First-principles data

According to HSE06, the N_O defect in monoclinic La2O2(SO4) in C2/c (Wyckoff site 8f, x = 0.09, y = 0.37, z = 0.79) has an ε(3+/2+) − E_v of 1.21 eV, an E_c − ε(3+/2+) of 5.58 eV, an ε(0/-) − E_v of 1.88 eV and an E_c − ε(0/-) of 4.91 eV.
At the r²SCAN+rVV10 level, monoclinic C15H5BBr6F2N2 in C2/c shows a convex hull distance ΔE_hull of 280 meV per atom, an E_coh per atom of 5.13 eV per atom and a density ρ of 2.60 g/cm³.
At the r²SCAN+rVV10 level, triclinic C13H15Cl4N3O2Sn in P-1 shows an electric field gradient (EFG) V_zz at tin nuclei of 1.40 ×10²¹ V/m² and an asymmetry parameter of the electric field gradient at Sn of 0.13.
According to PBEsol, tetragonal SrPd2GaAl in I-4m2 has a compression modulus of 83 GPa.
According to r²SCAN+rVV10, monoclinic Mg2ZnTe3 in Cc has a calculated direct gap E_g^dir of 2.60 eV and a calculated E_g (with SOC) of 2.35 eV.
According to HSE06, the (10-1) surface of Sr2SnSbAs in P21/m (ending in Sn over Sb, from the bulk band edges) has a surface ionization potential (IP) of 3.8 eV.
At the BLYP level, Hf3Pt5 in Pbam (remark: doubtful: the average over energy may be far from the value at the Fermi level itself, and can even change the other way) shows a mean density of states in a window of roughly ±0.4 eV centred on E_F of 0.531 states/eV per atom.
According to BEEF-vdW, scheelite-type BaWO4 has an effective isotropic shear modulus μ of 23.6 GPa, a Young's modulus (isotropic average) of 61.4 GPa, a ν_iso of 0.300, a C11 of 85.0 GPa, a C12 of 42.4 GPa and a C13 of 34.2 GPa.
At the evGW0 level, rhombohedral MgIn2N2 in R-3m shows a calculated bandgap energy of 1.0 eV.
According to r2SCAN, orthorhombic URuS3 in Pnma has a U 6d orbital occupancy per atom of 2.4, a U 5f orbital occupancy per atom of 3.0, an occupied U 5f band center relative to the valence band maximum of -0.88 eV, a Ru 4d orbital occupancy per atom of 7.0, an occupied Ru 4d band center relative to the valence band maximum of -2.44 eV and a S 3p orbital occupancy per atom of 4.3.
At the r2SCAN level, rock salt ScS shows a volume of 18 Å^3/atom. Experimentally, ScS (Fm-3m) has a volume of 17.23 Å³/atom (diffraction).
According to r2SCAN, orthorhombic Pt2ZrGe in Cmcm has an electric field gradient (EFG) V_zz at zirconium nuclei of -2.61 ×10²¹ V/m², an asymmetry parameter of the electric field gradient at Zr of 0.86, a magnitude of C_Q(Zr) of 11.1 MHz, a highest pure quadrupole resonance frequency of zirconium of 3.01 MHz and an electric field gradient (EFG) V_zz at germanium nuclei of -1.10 ×10²¹ V/m².
At the r2SCAN level, orthorhombic HfTiB3 in Cmcm shows a calculated E_g (with SOC) of 0.00 eV.
According to r2SCAN, Pt12AgGa3 in P4/mmm has an ε_2^inter(0.5 eV) of 71, an ε_2^inter(0.75 eV) of 65, an ε_2^inter(1 eV) of 45, an ε_2^inter(1.25 eV) of 33, an ε_2^inter(1.5 eV) of 29 and an ε_2^inter(2 eV) of 33.
According to r2SCAN, monoclinic MgPdGa3 in P2_1/c has a magnitude of C_Q(Pd) of 63.3 MHz and a highest pure quadrupole resonance frequency of palladium of 18.3 MHz.
At the r2SCAN level, rhombohedral Ba2AuAl6Si4 in R-3m shows a L* of 71, an a* coordinate in CIELAB color space of 1, a CIELAB yellow-blue coordinate b* of -3 and a CIELAB chroma of 4.
According to r²SCAN+rVV10, orthorhombic RbLiCu2Cl4 in I222 has an electric field gradient (EFG) V_zz at rubidium nuclei of 2.36 ×10²¹ V/m², an asymmetry parameter of the electric field gradient at Rb of 0.49, a magnitude of C_Q(Rb) of 7.62 MHz, a highest pure quadrupole resonance frequency of rubidium of 3.96 MHz, an electric field gradient (EFG) V_zz at lithium nuclei of 0.024 ×10²¹ V/m² and an asymmetry parameter of the electric field gradient at Li of 0.52.
At the HSE06 level, tetragonal Cs2CaCl2I2 in I4/mmm (+1.5% uniaxial strain parallel to [100]) shows a calculated bandgap energy of 5.4 eV.
According to HSE06, monoclinic K2Cd2PuTe4 in C2/m has a calculated direct gap E_g^dir of 0.47 eV.
At the AMSET without the carriers' screening of phonons (r²SCAN's bands fitted to HSE06's, with spin-orbit coupling) level, rhombohedral BiScS3 in R3c shows an AMSET-calculated electron mobility μ_e at 300 K of 15 cm²/(V s), an AMSET-calculated power factor (PF) at 300 K, maximised over electron concentration of 2.7 μW/(cm K²), an n-type Seebeck coefficient S (10¹⁹ cm⁻³, 300 K, AMSET) of -297 uV/K, a peak dimensionless figure of merit for electron carriers at 300 K with an assumed phonon thermal conductivity κ_ph of 0.08, a μ_e (AMSET, 300 K, second-best axis) of 11 cm²/(V s) and a polar optical phonon scattering rate of electrons in the pure crystal at 300 K of 99.0 per ps.
According to HSE06, monoclinic C18H13Br2Cl in C2 has a calculated direct gap E_g^dir of 3.83 eV and a calculated E_g (with SOC) of 3.63 eV.
According to r2SCAN, rhombohedral Y4MgIn2 in R-3m has an Y 4d orbital occupancy per atom of 2.1, a barycentre of the filled part of the Y 4d band referenced to the Fermi energy of -1.49 eV, an In 5s orbital occupancy per atom of 1.2, a barycentre of the filled part of the In 5s band referenced to the Fermi energy of -5.97 eV, an In 5p orbital occupancy per atom of 2.8 and a barycentre of the filled part of the In 5p band referenced to the Fermi energy of -1.85 eV.
At the PBE level, orthorhombic Rb2CuCl4 in Cmce shows a ΔE_f of -1.4 eV per atom.
According to r2SCAN, Sc6Co2NiPt3 in I4mm (remark: doubtful) has a ΔE_f of -0.9 eV per atom.
According to HSE06, the (010) face of orthorhombic Ba3NbP3O in Pnma (outermost layer Ba, subsurface P, from the bulk band edges) has a CBM depth below vacuum of 1.7 eV.
At the HSE06 level, tetragonal LiCa2RuO6 in I4/m (remark: doubtful: the cells may differ in a second way, such as a distortion that only some of them made, so their differences needn't come from the stated change) shows a volume of 11 Å^3/atom.
According to HSE06, the Nb_Ti defect in Ruddlesden-Popper Sr2TiO4 in I4/mmm has an ε(+/0) − E_v of 3.52 eV and an E_c − ε(+/0) of 0.00 eV.
According to PET-OMAD-S+D3(BJ) (machine-learned potential), monoclinic In2AlGaSe4 in Cm (remark: doubtful: it relaxed to a cell whose proportions differ from the given one's by over 8%) has a Hill shear modulus of 16.18 GPa, a modulus of elasticity (Hill average) of 41.29 GPa, a Γ-point frequency of the computational cell's topmost phonon branch of 393.4 cm-1, a ΔH_mix relative to InAlSe2 (Cm) and InGaSe2 (Cm) of 0.419 meV per atom, a Poisson's ratio (Hill) of 0.276 and a longitudinal sound speed in the polycrystalline material of 3.051 km s⁻¹.
According to r²SCAN+rVV10, a-La0.55Si0.23Al0.22O0.82N0.53 (remark: a learned potential made the glass) has a density ρ of 5.172 g/cm³, a Young's modulus of 100.164 GPa, an average number of nearest neighbors per cation of 5.453, an average bond length of 2.279 Å and a formation energy per atom of -2.663 eV per atom.
At the r2SCAN level, tetragonal Zr3Ru4Zn in P4/mmm shows a R(450 nm) of 51 %, a R(550 nm) of 50 %, a R(633 nm) of 52 % and a R(650 nm) of 53 %.
According to r2SCAN, LiAlGeSiN4 in I-4 has a net magnetic moment μ of 0.0 μB/atom.
At the HSE06 level, monoclinic NaTaN2 in Cm shows a high-frequency dielectric constant ε_∞ of 6.86, a frequency of the lowest-lying optic mode at the zone centre of -19 cm-1 and an ω_max(Γ) with LO–TO splitting of 718 cm-1.